Calculated properties

formula; symmetry; case; theory; remark; result; experiment
stannite CFTS; -; -; HISS; not the ground state; "computed largest eigenvalue gap in the neighborhood of the Fermi level 1.666 eV; computed energy separation between the highest filled and lowest empty states 1.666 eV; largest atomic spin magnetic moment 3.527 μB"; band gap = 1.39 eV (tetragonal stannite, powder, UV-Vis-NIR absorption)
orthorhombic ZnSiN2; Pna21; Mn substituting for Si, 1 in 8; HSE06; -; "computed largest eigenvalue gap in the neighborhood of the Fermi level 1.822 eV; computed energy separation between the highest filled and lowest empty states 1.822 eV; total spin moment per cell 3 μB; largest atomic spin magnetic moment 2.677 μB"; -
rhombohedral Al3In5P7As; R3m; -; HSE06; -; "computed largest eigenvalue gap in the neighborhood of the Fermi level 1.451 eV; computed energy separation between the highest filled and lowest empty states 1.451 eV"; -
monoclinic SnPS3; P21/c; P-site Si, 1 in 8; HSE06; -; "computed largest eigenvalue gap in the neighborhood of the Fermi level 2.356 eV; computed energy separation between the highest filled and lowest empty states 0.000 eV"; -
orthorhombic AlCuSTe; I212121; -; r²SCAN+D3(BJ); -; "computed largest eigenvalue gap in the neighborhood of the Fermi level 1.194 eV; computed energy separation between the highest filled and lowest empty states 1.194 eV"; -